Computed values

| formula | symmetry | case | functional | remark | result | lab value |
|---|---|---|---|---|---|---|
| calcium peroxide | C2/c | S-on-O substitution | HSE06 hybrid DFT | - | ε(+2/+1) − E<sub>v</sub> 0.12 eV; E<sub>c</sub> − ε(+2/+1) 5.18 eV; ε(+1/0) − E<sub>v</sub> 1.37 eV; E<sub>c</sub> − ε(+1/0) 3.93 eV | - |
| Al<sub>5</sub>AuPtSr | Imm2 | - | r2SCAN meta-GGA | - | V/N 19.2 Å³/atom | - |
| Zr3Al3C5 | P63/mmc | - | r2SCAN meta-GGA | - | axial strain ε<sub>a</sub> (%) at a volume strain of 1% 0.31; Δc/c (%) per 1% ΔV/V 0.38 | - |
| ordered Hf<sub>0.5</sub>Ti<sub>1.5</sub>Rh | P4mm | - | r2SCAN meta-GGA | - | ε″ (interband, 3 eV) 15; ε″ (interband, 5 eV) 11 | - |
| I4/mmm Pt2Si(112) on P63mc ZnO(11-20) | - | - | r²SCAN+rVV10 | this method failed a lab check: work of separation | work of separation 1.56 J m-2 | - |
| Ga<sub>2</sub>Ti<sub>2</sub>Fe | P4/mbm | - | PET-OMat-S (machine-learned potential) | - | formation energy -0.30 eV per atom | - |
| Al<sub>6</sub>Ga<sub>2</sub>Co | P-62m | - | r2SCAN meta-GGA | - | mass density 4.25 g cm⁻³; energy relative to the most stable decomposition products 54 meV per atom; cohesion energy 3.67 eV per atom; electronic density of states at the Fermi level N(E<sub>F</sub>) 0.26 per eV per atom | - |
| Fe2RuGa | P4/mmm | - | r2SCAN meta-GGA | - | electronic density of states at the Fermi level N(E<sub>F</sub>) 0.47 per eV per atom | - |
| IrRuLuBa<sub>3</sub>O<sub>9</sub> | P6<sub>3</sub>mc | - | r2SCAN meta-GGA | - | energy above the convex hull 2 meV per atom; cohesion energy 5.74 eV per atom; mass density 7.95 g cm⁻³; formation energy E<sub>f</sub> calculated with spin–orbit coupling (SOC) -2.459 eV per atom | - |
| ordered MoSe<sub>1.5</sub>S<sub>0.5</sub> | P3m1 | - | r²SCAN+SOC | The undoped crystal's own electrons and holes change the coefficient by 10 μV/K or more up to 10¹⁹ per cm³ at 900 K, and the second set's often at heavier doping and lower temperature too. Those values hang on the gap, and on giving electrons and holes the same relaxation time. r2SCAN usually makes a gap too narrow. HSE06 gives these bands a gap of 1.19 eV | undoped Seebeck coefficient at 600 K -152 uV/K; undoped Seebeck coefficient at 900 K -102 uV/K | - |
| glaserite-type K<sub>1.5</sub>Na<sub>0.5</sub>SeO<sub>4</sub> | - | positive charge carriers (holes) | HSE06+SOC | The holes are so heavy that they may hop rather than move in bands, which the calculation assumes | thermoelectric power (TEP) at 300 K with doping of 1e+18 per cubic centimetre 817 uV/K; thermoelectric power (TEP) at 300 K with doping of 1e+19 per cubic centimetre 619 uV/K; thermoelectric power (TEP) at 300 K with doping of 1e+20 per cubic centimetre 420 uV/K; thermoelectric power (TEP) at 300 K with doping of 1e+21 per cubic centimetre 222 uV/K | - |
| LuSeF | Pnma | - | r2SCAN meta-GGA | - | electron effective mass m* 1.50 m_0 | - |
| gallium telluride | R-3m | -0.75% strain applied along the [11-20] axis | rVV10 | - | V/N 31.6 Å³/atom | unstrained GaTe (C2/m): volume 29.94 Å³/atom (diffraction) |
| Fr2PdSe2 | Immm | - | r²SCAN+rVV10 | - | energy above the convex hull 0.0 meV per atom; mass density 7.14 g cm⁻³; formation energy E<sub>f</sub> calculated with spin–orbit coupling (SOC) -1.017 eV per atom | - |
| Rb<sub>2</sub>PbSe<sub>2</sub>O<sub>8</sub> | R-3m | n-type carriers | HSE06+SOC | - | thermoelectric power (TEP) at 300 K with doping of 1e+18 per cubic centimetre -495 uV/K; thermoelectric power (TEP) at 300 K with doping of 1e+19 per cubic centimetre -300 uV/K; thermoelectric power (TEP) at 300 K with doping of 1e+20 per cubic centimetre -128 uV/K; thermoelectric power (TEP) at 300 K with doping of 1e+21 per cubic centimetre -48 uV/K | - |
| B3 zinc oxide | - | ε = +2.4% along [001], all other strain components zero | HSE06 hybrid DFT | without LO-TO splitting | top zone-centre optical mode 376 cm-1 | unstrained ZnO (P63mc): highest zone-centre phonon 551.7 cm⁻¹ (single crystal, 10 K, inelastic neutron scattering) |